Simulation summary

formula	space group	case	experimental value	method	remark	result
In2S3	Cmc21	at 600 K	-	r2SCAN+rVV10	-	phonon thermal conductivity parallel to c 2.0 W/m·K
Li2ScZrSb8O15N	C2	-	-	hybrid DFT (HSE06)	-	theoretical Eg (direct) 3.18 eV
Zr9V4S	Cmcm	-	-	DFT (r2SCAN)	-	S rms displacement from equilibrium along a, ⟨u_a²⟩^(1/2), at 298 K 0.099 angstrom; root mean square displacement (RMSD) of S along the crystallographic b axis at 298 K 0.097 angstrom; rms displacement of S along c at 298 K 0.080 angstrom
AlSb	-	-	volume = 28.86 Å³/atom (diffraction)	revTPSS	-	average volume per atom 29.5 Å3/atom
DyAgCu4	F-43m	-	-	v2-sregTM	doubtful: the cells may be in different spin or electronic states, so their differences needn't come from the stated change	near-Fermi-level density of states (DOS, window half-width ≈ 0.4 eV) 1.046 states/eV per atom; spin polarization P close to the Fermi level -54.26 %; maximum local spin moment 4.634 μ_B
tetragonal InAu2Ho2	P4/mbm	-	-	DFT (r2SCAN)	-	reflectance at a wavelength of 450 nm 48 %; reflectance at a wavelength of 550 nm 48 %; reflectance at a wavelength of 633 nm 67 %; reflectance at a wavelength of 650 nm 67 %
Sr6Ti3MoO14	Pmm2	-	-	r2SCAN+U	-	Sr-4d N(EF) per eV per Sr atom 0.004; Ti-3d N(EF) per eV per Ti atom 0.002; Mo-4d N(EF) per eV per Mo atom 0.43; O-2p N(EF) per eV per O atom 0.014
orthorhombic ordered CdSe0.6Te0.4	Imm2	-	CdSe0.6Te0.4 (hexagonal, P63mc): band gap = 1.55 eV (film, optical absorption)	M08-SO	-	theoretical band gap Eg 2.51 eV
orthorhombic Ti2GdNaO6	Pmn2_1	-	-	DFT (r2SCAN)	-	valence band effective density of states Nv at room temperature 6.7e+20 cm^-3; VB1–VB2 splitting in the spin channel of the VBM 0.00 eV; absolute VBM↑–VBM↓ separation 0.02 eV
K2SrOsO6	I4/m	-	-	DFT (r2SCAN)	-	energy separation between the two highest valence bands 0.00 eV
orthorhombic ordered ZrGa0.5Al2.5	Pbam	-	-	DFT (r2SCAN)	-	bulk elastic modulus 111 GPa
monoclinic Bi2PdSr2	C2/m	-	-	r2SCAN+rVV10	-	reflectance at a wavelength of 450 nm 38 %; reflectance at a wavelength of 550 nm 40 %; reflectance at a wavelength of 633 nm 35 %; reflectance at a wavelength of 650 nm 35 %
tetragonal ZnAgLaGe2	I-4m2	-	-	DFT (r2SCAN)	-	unscreened plasma frequency 4.27 eV; rms band velocity at the Fermi level 5.36 ×10⁵ m/s; bulk resistivity × electron mean free path 16.3 ×10⁻¹⁶ Ω m²; ħω_p,min 3.85 eV; ωp,max 5.00 eV; resistivity–mean free path product along the best axis 11.4 ×10⁻¹⁶ Ω m²
rhombohedral CaGeB2O6	R-3	-	-	DFT (r2SCAN)	without LO-TO splitting	highest Γ-point phonon frequency 1246 cm⁻¹
SrLaGaO4	I4mm	Fe on Ga's site	-	r2SCAN with HSE06 band edges	further charges may be stable	emission bandwidth at room temperature for electron capture by a center of charge +1 0.74 eV
tetragonal Pt2Pd2Sr2P3	I-4m2	-	-	DFT (r2SCAN)	-	product of resistivity and electron mean free path along the least favourable axis 63.1 ×10⁻¹⁶ Ω m²